Formula	Symmetry	Case	Theory	Result	measured
CaNi2Si2	I4/mmm	-	r2SCAN	isochoric molar heat capacity at 50 K 18.5 J/(mol K); isochoric molar heat capacity at 100 K 57.5 J/(mol K); isochoric molar heat capacity at 200 K 97.5 J/(mol K); isochoric molar heat capacity at 298 K 111.0 J/(mol K); isochoric molar heat capacity at 600 K 121.0 J/(mol K); isochoric molar heat capacity at 1000 K 123.5 J/(mol K)	-
CuGa12Al6	R-3	-	r2SCAN	energy above the hull (EAH) 145 meV/atom; cohesive energy per atom 3.02 eV per atom; N(EF) 0.39 per eV per atom; Sommerfeld parameter γ from the bare DOS at EF 17.3 mJ/(mol K²); ρ 5.13 g/cm3	-
Heusler Co2TiSn	Fm-3m	-	r2SCAN	vibrational contribution to the entropy at 50 K 6.0 J/(mol K); vibrational contribution to the entropy at 100 K 30.0 J/(mol K); vibrational contribution to the entropy at 200 K 79.2 J/(mol K); vibrational contribution to the entropy at 298 K 114.8 J/(mol K); vibrational contribution to the entropy at 600 K 181.6 J/(mol K); vibrational contribution to the entropy at 1000 K 232.0 J/(mol K)	-
Sc2HfPd	P4/mmm	-	r2SCAN	energy above the hull (EAH) 96 meV/atom; cohesive energy per atom 5.03 eV per atom; N(EF) 0.83 per eV per atom; Sommerfeld parameter γ from the bare DOS at EF 7.80 mJ/(mol K²); ρ 7.62 g/cm3; ΔEf with SOC -0.403 eV per atom	-
Nb3Sb	Pm-3n	at 8 GPa	r2SCAN	lowest Γ-point phonon frequency excluding acoustic modes (imaginary reported as negative) 121.3 cm⁻¹; direction-averaged CLTE at 300 K 5.630 ppm/K; macroscopic Grüneisen parameter at 300 K 1.633; CP(T = 300 K) 95.36 J/(mol K); entropy at 298.15 K 120.40 J/(mol K)	Nb0.75Sb0.25 (alloy, Pm-3n) at ambient pressure: heat capacity 24.45 J/(mol K) (300 K, heat-pulse calorimetry)
ScZrCoZn	P4mm	-	PBEsol+DMFT	electronic specific-heat coefficient γ 14.408 mJ/(mol K²)	-
PbDyCuSe3	Pnma	-	r2SCAN	vibrational contribution to the entropy at 50 K 51.0 J/(mol K); vibrational contribution to the entropy at 100 K 119.4 J/(mol K); vibrational contribution to the entropy at 200 K 210.6 J/(mol K); vibrational contribution to the entropy at 298 K 267.6 J/(mol K); vibrational contribution to the entropy at 600 K 370.8 J/(mol K); vibrational contribution to the entropy at 1000 K 447.0 J/(mol K)	-
La6CoIn2Ga	R-3	-	r2SCAN	energy above the hull (EAH) 85 meV/atom; cohesive energy per atom 3.97 eV per atom; N(EF) 0.69 per eV per atom; Sommerfeld parameter γ from the bare DOS at EF 16.3 mJ/(mol K²); ρ 6.76 g/cm3	-